Calculated properties

monoclinic ordered Hf$_{0.5}$Zr$_{0.5}$SSe [#8] by r2SCAN+rVV10 -> volume 24 Å³/atom
rhombohedral In$_3$VO$_7$ [#160], +1% biaxial strain in the (0001) plane by HSE06 hybrid DFT -> volume 15 Å³/atom
tetragonal ZrNi$_2$In$_5$ [#139] by GGA-PBEsol -> volume 18 Å³/atom
InGaAlAs3 [P63mc] by PET-OMat-S (machine-learned potential) -> volume 26 Å³/atom
monoclinic Rb$_2$BaMgBr$_6$ [#14] by r2SCAN+rVV10 -> volume 35 Å³/atom
tetragonal ordered Cd$_{0.8}$Zn$_{0.2}$S [#82] by r2SCAN meta-GGA -> volume 24 Å³/atom
tetragonal W$_8$AlC$_3$ [#89] by MS-PBEl -> volume 13 Å³/atom
trigonal Tl$_2$Te [#164] by HSE06+D3 -> volume 33 Å³/atom; vs measured: Tl2Te (C2/c): volume = 32.68 Å³/atom (293 K, diffraction)
orthorhombic ZrSi$_3$ [#63] by r2SCAN meta-GGA -> volume 17 Å³/atom
FrLi3S2 [P-3m1] by r2SCAN+D4+SOC -> volume 33 Å³/atom
ordered lithium ferrite (LiFe$_5$O$_8$) by r2SCAN+U -> volume 10 Å³/atom; vs measured: volume = 10.28 Å³/atom (diffraction)
gray Se, -1% biaxial strain in the (10-10) plane by rev-vdW-DF2 -> volume 25 Å³/atom; vs measured: unstrained Se (P3121): volume = 26.10 Å³/atom (diffraction)
hexagonal TaCoOs [#194] by r2SCAN meta-GGA -> volume 14 Å³/atom
Pb2Cd2SnSe5 [C2/m] by r2SCAN meta-GGA -> volume 26 Å³/atom
Ta2Mo3 [P4/mmm] by r2SCAN meta-GGA -> volume 16 Å³/atom
rhombohedral In$_2$Nb$_3$S$_6$ [#155] by r2SCAN meta-GGA -> volume 23 Å³/atom